DFT results

According to PBEsol with the coupling to phonons, MAX-phase Cr₂AlC has an electronic heat capacity coefficient γel of 8.02 mJ/(mol K²). In the lab, Cr2AlC (P63/mmc) shows a Sommerfeld coefficient of 17.16 mJ/(mol K²) (on a polycrystal).